Calculated properties

compound; symmetry; system; lab value; functional; result
PdAu7; Fm-3m; -; -; r²SCAN; "smallest gold–gold separation d_min 2.90 angstrom; Pd–Au nearest-neighbor distance 2.90 angstrom"
AlCuAu₂; P4/mmm; -; -; r²SCAN; "mass density 13.24 g/cm^3; mean nearest-neighbor separation 2.704 angstrom; lattice constant a 4.322 angstrom; c 3.253 angstrom; mean distance between the gold site and the 12 closest atoms 2.822 angstrom"
Zn2GeSiBiSb3; P1; -; -; r²SCAN; calculated minimum direct band gap 0.170 eV
InSrClBr₂; P2₁/m; +2.4% (001) biaxial strain, out-of-plane dimension fixed; -; HSE12s; calculated band-gap energy 3.77 eV
Zn₁₇Er₂; R3̄m; -; -; r²SCAN; "reflectivity for light of wavelength 450 nm 66 %; reflectivity for light of wavelength 550 nm 59 %; reflectivity for light of wavelength 633 nm 59 %; reflectivity for light of wavelength 650 nm 60 %"
Sb1.25Bi0.75Se3; Pnma; random alloy; -; HSE; "band gap from the valence band maximum to the conduction band edge near k = (0, 0.14, 0) 1.58 eV; band gap from the valence band maximum to the conduction band edge near k = (0.27, 0.29, 0) 1.59 eV; Eg to the CB edge at the BZ-boundary k-point (0.5, 0, 0) 1.70 eV"
LaLuO₃(100)/Si₃Ge(210) [diamond structure (310)] interface; -; -; -; r²SCAN+rVV10 with HSE06 band edges; "valence-band offset (film minus the substrate) -4.01 eV; conduction-band offset (film minus the substrate) 1.72 eV"
CsAu(110) covered by BaTiSi₃O₉(0001); -; -; -; r²SCAN+rVV10; shortest interfacial contact distance 2.30 angstrom
Bi₂PtZr₆; P6̄2m; -; -; HSE; calculated band-gap energy 0.00 eV
C14H10BrN3; Cc; -; -; r²SCAN+rVV10 shifted to the HSE06 gap; "calculated offset of the absorption onset above the band gap 0.01 eV; direct absorption edge (α = 10 μm⁻¹) 2.57 eV; α at 589 nm (direct transitions only) 0.00 per μm; ideal solar conversion efficiency of a 0.5 micron thick PV cell without phonon-assisted absorption 9.8 %"
C₁₈H₁₆Cl₂N₄O₂S₂; P1̄; -; a = 6.01, b = 8.79, c = 9.26 Å (single crystal, 300 K, single-crystal X-ray diffraction, on the paper's own axes); HSE06+D3; "lattice constant a 6.016 angstrom; unit cell dimension b 8.712 angstrom; c 9.290 angstrom; mass density 1.559 g/cm^3; mean nearest-neighbor separation 1.179 angstrom"
cubic PbZrO3; Pm-3m; -; PbZrO3 (Pbam): volume = 14.25 Å³/atom (300 K, diffraction); r²SCAN; volume 14.4 A^3/atom
MgCdTe2; Cm; -; -; r²SCAN+rVV10 shifted to the HSE06 gap; "calculated offset of the absorption onset above the band gap 0.05 eV; direct absorption edge (α = 10 μm⁻¹) 3.21 eV; α at 589 nm (direct transitions only) 0.00 per μm; ideal solar conversion efficiency of a 0.5 micron thick PV cell without phonon-assisted absorption 13.4 %"
CaO; Fm3̄m; temperature: 300, grain: 20; CaO (rock salt, Fm-3m): thermal conductivity = 29 W/(m K) (293 K); Boltzmann equation in PET-MAD, on a structure that the potential relaxed and DFT didn't; "off-diagonal fraction κOD/κL at 300 K (phonon Boltzmann transport, MLFF) 0.56 %; relative contribution of four-phonon processes to the scattering of heat-carrying modes at 300 K, from the Boltzmann transport equation with a machine-learned potential 10.0 %; MLIP-BTE mean free path Λ50 at 50% thermal conductivity accumulation at 300 K 31.5 nm; a-axis lattice thermal conductivity at 300 K (BTE, machine-learned potential) 27.21 W/m·K; lattice thermal conductivity along the b axis at 300 K from the Boltzmann transport equation with a machine-learning potential 27.21 W/m·K; lattice thermal conductivity along the c axis at 300 K (BTE, MLIP) 27.21 W/m·K"
Ru₂ScGe₂; I4/mmm; -; -; r²SCAN; "Sc-3d N(EF) per eV per Sc atom 0.75; Ru-4d N(EF) per eV per Ru atom 0.63; Ge-4s N(EF) per eV per Ge atom 0.033; Ge-4p N(EF) per eV per Ge atom 0.16"
Zr2Pt2Ga; C2/c; -; -; r²SCAN; "reflectivity for light of wavelength 450 nm 47 %; reflectivity for light of wavelength 550 nm 50 %; reflectivity for light of wavelength 633 nm 57 %; reflectivity for light of wavelength 650 nm 58 %"
Ta₂GaAu₂Se₄; P3m1; -; -; r²SCAN+rVV10; density of states at the Fermi level 0.42 per eV per atom
Ca2AuAl; P21/m; -; -; r²SCAN; "avg. Bader charge (Ca) 1.36 e; avg. Bader charge (Au) -2.40 e; avg. Bader charge (Al) -0.31 e"
Li2TaNbO6; R3; W on Ta's site; -; DD-RSH-CAM; "0–0 transition energy for hole capture starting from charge state 0 4.61 eV; lattice relaxation energy for hole capture by the 0 charge state 1.12 eV; average vibrational quantum for hole capture by a center of charge 0 90 meV; lower limit of the Huang-Rhys parameter for hole capture at q = 0 12.5; crossing-point barrier for nonradiative multiphonon hole capture by the center in charge state 0 2.74 eV; peak emission energy Eem for hole capture at charge 0 (if radiative) 3.50 eV"
Cs2NdInCl6; P21/c; -; -; r²SCAN+rVV10; "avg. Bader charge (Cs) 0.88 e; avg. Bader charge (Nd) 2.14 e; avg. Bader charge (In) 0.81 e; avg. Bader charge (Cl) -0.78 e"
ZnFeTi₆; I4/mmm; -; -; r²SCAN; "average Bader volume of Ti 14.9 Å^3; average Bader volume of Fe 19.3 Å^3; average Bader volume of Zn 18.2 Å^3"
Al₃Zn₂; C2/m; -; -; r²SCAN; density of states at the Fermi level 0.36 per eV per atom
CdInPSe; R3m; -; -; r²SCAN+rVV10; "Cd 4d orbital occupancy per atom 10; band center ε_4d − E_VBM of occupied Cd states -8.07 eV; In 5s orbital occupancy per atom 1.0; band center ε_5s − E_VBM of occupied In states -5.91 eV; In 5p orbital occupancy per atom 1.7; P 3p orbital occupancy per atom 4.0"
HfB₂O₅; Pbcn; -; -; r²SCAN; volume 11.5 A^3/atom